Simulation summary

UCoSn in No. 189
functional: DFT (PBEsol)
net magnetic moment: 0.63 μB per atom
lab value: saturation moment per atom 0.4033 μB

RaCo2N2 in No. 140
functional: r2SCAN meta-GGA
field gradient Vzz (N): 2.66 ×10²¹ V/m²
field gradient's asymmetry (N): 0.94
quadrupole coupling size (N): 1.31 MHz
highest NQR line (N): 1.29 MHz

CsYNiCl6 in No. 149
functional: r²SCAN+U+rVV10
magnetisation: 0.081 T

Bi2O3 in P-3m1
functional: r2SCAN meta-GGA
energy above hull: 104 meV/atom
cohesive energy: 3.80 eV/atom
density: 10.1 g/cm³
formation energy with spin-orbit coupling: -0.987 eV/atom
lab value: Bi2O3 (P21/c): cohesive energy 1735.6 kJ/mol (298.15 K, enthalpy of atomisation at 298 K); Bi2O3 (bismite, P21/c): density 9 g/cm³; Bi2O3 (monoclinic, P21/c): formation enthalpy -574 kJ/mol (298 K)

Sc3Hf2Zr3 in No. 71
functional: r2SCAN meta-GGA
nearest neighbours (Hf–Zr): 3.16 Å
nearest neighbours (Sc–Hf): 3.18 Å
nearest neighbours (Sc–Zr): 3.20 Å

Na3Cd2PtO6 in No. 12
functional: r2SCAN meta-GGA
formation energy: -1.30 eV per atom

ordered Cd0.5Zn0.5S in No. 115, electrons in the conduction band
functional: HSE06 with spin–orbit coupling
Seebeck coefficient at 600 K (doping 1e+18 per cm³): -370 μV/K
Seebeck coefficient at 600 K (doping 1e+19 per cm³): -184 μV/K
Seebeck coefficient at 600 K (doping 1e+20 per cm³): -57 μV/K

Fe2Ni9Ga in No. 123
functional: r2SCAN meta-GGA
volume: 10.9 Å³ per atom

Mg2Rh3Zn in No. 65
functional: r2SCAN meta-GGA
net magnetic moment: 0.00 μB per atom

Ca2NpVO6 in No. 14
functional: HSE06 hybrid DFT
calculated band gap: 1.93 eV

Y6PuO12 in No. 148
functional: r2SCAN meta-GGA
hole mass (in the ab plane): 23 m_e
hole mass (along c): 14 m_e

Eu2ZnCu3Ga4 in Cm
functional: PET-OMat-S (machine-learned potential)
bulk modulus: 66 GPa

MgNiF6 in No. 148
functional: r²SCAN+U
highest polar longitudinal frequency: 715 cm-1

GdRh4B4 in No. 137
functional: r2SCAN meta-GGA
mean Bader basin volume (Gd): 14.9 Å³
mean Bader basin volume (Rh): 14.8 Å³
mean Bader basin volume (B): 7.8 Å³

BaCuSi2P3 in No. 11, P-site O, Wyckoff position 4f (0.38, 0.55, 0.25), growth conditions most favorable for the defect
functional: r²SCAN with HSE06 band edges
formation energy with Fermi level at valence band top (charge +1): 1.40 eV
formation energy with Fermi level at valence band top (charge 0): 2.49 eV
formation energy with Fermi level at valence band top (charge -1): 2.88 eV

Ba3MgMo2O9 in No. 5
functional: r²SCAN+U and HSE06
highest polar longitudinal frequency: 777 cm-1

Si16BC14N(-121) surface in No. 1
functional: r2SCAN meta-GGA
remark: may be polar
surface energy: 3.05 J/m²

LaNb2O6 in No. 12
functional: r2SCAN meta-GGA
net magnetic moment: 0.00 μB per atom

C14H12O10Pb2S2 in No. 14
functional: r²SCAN+rVV10 shifted to the HSE06 gap
refractive index at 589 nm (along b): 1.89
refractive index at 589 nm (at 42° from a): 1.90
refractive index at 589 nm (at 48° from c): 1.92

Y4Rh7As6 in No. 229
functional: r2SCAN meta-GGA
absorption of a small sphere in water (400 to 700 nm): 16 μm²/μm³
absorption of a small sphere in water (700 to 1350 nm): 5.5 μm²/μm³

CeIrGe in No. 62
functional: r2SCAN meta-GGA
nearest neighbours (Ir–Ge): 2.57 Å
nearest neighbours (Ce–Ir): 2.91 Å

Na2V3Br8 in No. 166
functional: r²SCAN+U+rVV10
mean electron effective mass: 2.30 electron masses

Tl2ZrI2Cl4 in No. 12
functional: r²SCAN+rVV10
energy above hull: 10 meV/atom
cohesive energy: 3.62 eV/atom
density: 5.22 g/cm³
formation energy with spin-orbit coupling: -1.477 eV/atom

pyrochlore Bi2Sn2O7 in No. 227
functional: r2SCAN meta-GGA
elastic constant (C11): 286 GPa
elastic constant (C12): 120 GPa
elastic constant (C44): 77.7 GPa

NF3(20-25) surface in No. 160
functional: r²SCAN+rVV10
surface energy: 0.07 J/m²

Y2Ir2Cu in No. 71, -4.5% [010] uniaxial strain, lateral dimensions fixed
functional: DFT (PBEsol)
lowest optical phonon at the zone centre (negative if imaginary): 87.02 cm⁻¹

SrGe2F11 in Ima2
functional: r2SCAN meta-GGA
mean electron effective mass: 8.40 electron masses

CsH2PO2 in No. 62, p-type carriers
functional: HSE06 with spin–orbit coupling
remark: The holes are so heavy that they may hop rather than move in bands, which the calculation assumes
Seebeck coefficient at 600 K (doping 1e+18 per cm³): 797 μV/K
Seebeck coefficient at 600 K (doping 1e+19 per cm³): 599 μV/K
Seebeck coefficient at 600 K (doping 1e+20 per cm³): 400 μV/K
Seebeck coefficient at 600 K (doping 1e+21 per cm³): 199 μV/K

WFe2B in No. 63
functional: r2SCAN meta-GGA
plasma frequency: 2.07 eV
rms Fermi velocity: 2.03 ×10⁵ m/s
resistivity times mean free path: 24.4 ×10⁻¹⁶ Ω m²
lowest plasma frequency: 1.94 eV
highest plasma frequency: 2.21 eV
resistivity times mean free path along best axis: 22.0 ×10⁻¹⁶ Ω m²

RbVCl3 in No. 194
functional: r²SCAN with spin–orbit coupling
magnetic anisotropy constant: -0.066 MJ/m³
magnetic anisotropy energy: -0.052 meV per magnetic atom

AlBAs2 in P-4m2, -0.8% uniaxial strain along [001]
functional: DFT-LDA
energy relative to the unstrained cell: 0.585 meV/atom
uniaxial stress, positive in tension: -1.254 GPa

Ti3Se4 in No. 35
functional: r2SCAN meta-GGA
density: 5.28 g/cm³
energy above competing phases: 81 meV/atom
cohesive energy: 4.74 eV/atom
states at Fermi level: 0.12 per eV per atom